InAu₂Sb (space group No. 38); r2SCAN; L* 90; a* 1; color parameter b* 3; C* 3
Ba₂GeAs₂ (space group No. 14), Te_{As} center, 4e (0.24, 0.1, 0.67), under optimal growth conditions for forming this defect; r²SCAN+rVV10 with HSE06 band edges; charge-state +1 formation energy (EF at the VB maximum) 0.76 eV; charge-state -1 formation energy (EF at the VB maximum) 2.25 eV
V₁₁Ti₂Ga₁₁O₄₈ (space group No. 1); r2SCAN; mass density 5.18 g/cm3
IrNb₂Si₂ (space group No. 12); r2SCAN; ρ × λ (worst axis) 33.5 ×10⁻¹⁶ Ω m²
211 MAX phase chromium aluminum carbide; r2SCAN; axial thermal expansivity (1/a)(da/dT) at 300 K 9.3 ×10⁻⁶ K⁻¹; axial thermal expansivity (1/b)(db/dT) at 300 K 9.3 ×10⁻⁶ K⁻¹; αc(300 K) 9.5 ×10⁻⁶ K⁻¹ [experiment: linear thermal expansion coefficient = 12.8 10⁻⁶/K (powder, in the basal plane, 298 to 1073 K, high-temperature X-ray diffraction), linear thermal expansion coefficient = 11.7 10⁻⁶/K (211 MAX phase, along c, high-temperature diffraction)]
Co₅Ni (space group No. 10), at the lattice parameters of NiCu₅; HISS (remark: doubtful: the cell isn't fully relaxed); computed Eg 0.00 eV
trirutile VTa₂O₆; r²SCAN+U; high-frequency edge of the phonon DOS 850 cm^-1; average phonon frequency ⟨ω⟩ 368 cm^-1; Debye temperature θD from the average phonon frequency 705 K; width of the widest forbidden frequency range between phonon bands 0 cm^-1; zero-point vibrational energy (ZPVE) 68.4 meV atom⁻¹; specific heat at constant volume at 298 K 0.333 kJ/(kg K)
CuRh₂Zr (space group No. 123); r2SCAN; Vzz(Zr) -0.62 ×10²¹ V/m²; quadrupole asymmetry parameter for zirconium 0.00; size of the Zr NMR quadrupolar coupling CQ 2.65 MHz; max. NQR freq. (Zr) 0.795 MHz; Vzz(Rh) -7.94 ×10²¹ V/m²; quadrupole asymmetry parameter for rhodium 0.02
titanium disilicide/3C-SiC(001) stack; r²SCAN with HSE06 band edges (remark: this method failed its lab check); n-type barrier height 0.22 eV; p-type barrier height 2.00 eV
C₁₆H₁₄IN₃O₂ (space group No. 1); r²SCAN+rVV10 shifted to the HSE06 gap; long-wavelength refractive index 1.84; high-frequency dielectric constant 3.40; n(589 nm) 1.91; long-wavelength birefringence 0.400; refractive-index anisotropy at 589 nm 0.463; νd 18
C₂₀H₁₄CdO₁₀ (space group No. 2); r²SCAN+rVV10; average electron effective mass 9.80 m0
InCuLa₄ (space group No. 15); r2SCAN; electronic density of states at the Fermi level N(EF) 1.07 per eV per atom